Calculated properties

formula & space group & experiment & method & result \\
\hline
BiCd2PS6 & Cmc2_1 & - & DFT (PBEsol) & average electron effective mass 0.61 m0 \\
C2H6ClNO4S2 & P2_1/c & - & r2SCAN+rVV10 shifted to the HSE06 gap & n∞ 1.66; ion-clamped dielectric constant 2.74; real part of the complex refractive index at 589 nm 1.67; long-wavelength birefringence 0.139; Δn at 589 nm 0.148; Abbe number 55 \\
Ba2LaAlSe5 & Cmc21 & - & r2SCAN+rVV10 & K/G 1.96; speed of sound (longitudinal) 3.60 km/s; shear wave velocity 1.98 km/s; average speed of sound 2.21 km/s; ΘD 211 K; amorphous limit of the lattice thermal conductivity 0.43 W/m-K \\
C2H6TeI2 & C2/c & - & HSE06 hybrid DFT & calculated band-gap energy 2.6 eV \\
GeRh2Sc & Cmcm & - & r2SCAN meta-GGA & germanium electric field gradient (Vzz) 8.87 ×10²¹ V/m²; EFG asymmetry parameter η at the Ge site 0.33; Ge quadrupolar coupling magnitude 42.0 MHz; highest nuclear quadrupole resonance frequency of germanium 6.94 MHz \\
Ir2TaTi5 & P-4m2 & - & r2SCAN meta-GGA & near-Fermi-level density of states (DOS, window half-width ≈ 0.4 eV) 1.090 states/eV per atom \\
B4BaCr3O12 & R32 & - & r2SCAN+U & elastic stiffness constant C11 338 GPa; elastic stiffness constant C12 137 GPa; elastic stiffness constant C13 114 GPa; elastic stiffness constant C33 179 GPa; elastic stiffness constant C44 64.9 GPa; elastic stiffness constant C14 29.6 GPa \\
tetragonal palladous oxide & - & volume 12.23 Å³/atom (diffraction) & r2SCAN meta-GGA & volume per atom 13 Å^3/atom \\